| Formula | Space group | Case | Functional | Result | observed |
|---|---|---|---|---|---|
| beryllium-doped BP with a dopant concentration of 10^19 cm⁻³, annealed at 600 °C after growth at 1100 °C, an anion share of 0.5 and a hydrogen partial pressure of 10^−1 bar | - | - | VASP (PBEsol with hybrid band edges) | log10 of the hole concentration in cm⁻³ 18.76; acceptor ionization energy 0.0792 eV; chemical potential excess over saturation 0.0536 eV | - |
| LuAuSn | #216 | - | GGA-PBEsol | D_calc 11.56 g/cc; mean nearest-neighbour distance 2.840 Å; unit-cell edge length a 6.558 Å; ⟨d⟩ from the Lu site to its 4 NNs 2.840 Å | a = 6.563 Å (MgAgAs type, X-ray powder diffraction) |
| hexagonal tungsten monocarbide | #187 | at a pressure of 2.5 GPa | LDA | ρ0λ along c 26.73 10⁻¹⁶ Ω m² | - |
| HfSeS | P21/m | - | r²SCAN | total magnetic moment per atom 0.0 μB/atom | - |
| ScAuGe | P63mc | - | r²SCAN+rVV10 | D_calc 9.45 g/cc; energy above the convex hull of competing phases -51 meV per atom; cohesive energy 4.82 eV per atom; total density of states (TDOS) at EF 0.15 per eV per atom | - |
| RbKF2 | #123 | - | GGA-PBE | G_Hill 14.71 GPa; Hill-averaged Young's modulus 37.33 GPa; largest normal-mode wavenumber at the simulation cell's Brillouin-zone center 196.9 1/cm; mixing energy relative to KF and RbF in the Fm-3m structure 11.94 meV per atom; Poisson's ratio (Voigt–Reuss–Hill average) 0.269; polycrystalline longitudinal elastic wave velocity vl 3.890 km s⁻¹ | - |
| scheelite-type rubidium metaperiodate | - | - | rev-vdW-DF2 | total magnetic moment per atom 0.0 μB/atom | - |
| Li3MnPS | #129 | - | r²SCAN+rVV10 | total magnetic moment per atom 0.0 μB/atom | - |
| dipotassium telluride | #225 | -1% uniaxial strain parallel to [001] | r²SCAN | atomic volume 46 Å3/atom | unstrained K2Te (Fm-3m): volume 45.15 Å³/atom (diffraction) |
| AlBAs2 | P3m1 | - | PBEsol on HSE06 bands+SOC | direction-averaged μe at 300 K 479.7 cm²/Vs; electron mobility perpendicular to the c axis at 300 K 415.1 cm²/Vs; mobility of electrons parallel to the c axis at T = 300 K 608.8 cm²/Vs; 300 K hole mobility μp, avg. over crystal directions 552.9 cm²/Vs; in-plane (ab) hole mobility at 300 K 691.2 cm²/Vs; out-of-plane (c-axis) hole mobility at 300 K 276.2 cm²/Vs | - |
| delafossite CuGaO2 | R-3m | at 10 GPa | vdW-DF-cx | atomic volume 11 Å3/atom | CuGaO2 (R-3m) at ambient pressure: volume 11.32 Å³/atom (diffraction) |
| ZrHfC2 | #187 | - | r²SCAN | bulk resistivity at room temperature 16 μΩ-cm | - |
| SrP | #189 | - | r²SCAN | E_f -1.3 eV per atom | - |
| Sb2SeTe2 | R3m | sheet, 2 layers | PBE+D3(BJ) | cleavage energy Ecl 0.5 J/m^2 | - |
| SrPb(TeO3)2 | #6 | - | rev-vdW-DF2 | atomic volume 17 Å3/atom | - |
| CrB-type niobium monoboride | - | -1% uniaxial strain parallel to [010] | GGA-PBEsol | lowest q = 0 optical phonon frequency ν_opt (minus sign if imaginary) 231.9 1/cm; electron-phonon coupling strength λ 0.224; electron mean free path λ (300 K) 17.70 nm | - |
| zinc carbodiimide | #160 | - | GW (G0W0@r²SCAN) | calculated E_gap 4.9 eV | ZnCN2 (I-42d): band gap 4.32 eV (indirect gap) |
| MgNi3Be2 | #191 | - | r²SCAN | total magnetic moment per atom 0.0 μB/atom | - |
| Na5PS4Br2 | #38 | - | a fit to the RPA's screening (on r²SCAN's bands) | screening wave vector 1.17 Å⁻¹ | - |
| WCo2Ag | #123 | - | GGA-PBEsol | lowest q = 0 optical phonon frequency ν_opt (minus sign if imaginary) 63.63 1/cm | - |
| NaNiMn2O6 | #63 | - | r²SCAN | E_f -1.8 eV per atom | - |
| tungstia | #14 | (102) surface | band alignment in G0W0 (on r²SCAN's bands) | surface IP (G0W0) 9.97 eV; EA (G0W0, most stable surface) 6.57 eV | - |
| ThOF2 | P-3c1 | - | DD-r²SCANH with spin-orbit coupling | calculated E_gap 8.3 eV | - |
| TaRuRhAl | #99 | - | r²SCAN | D(E) averaged from about 0.2 eV below to about 0.2 eV above EF 0.551 states/eV per atom; average Fermi velocity 4.570 10⁵ m/s; direction-averaged ωp 4.988 eV; unscreened plasma energy in the basal plane 4.857 eV; ħω_p,c 5.240 eV; orientationally averaged ρλ figure of merit 10.60 10⁻¹⁶ Ω m² | - |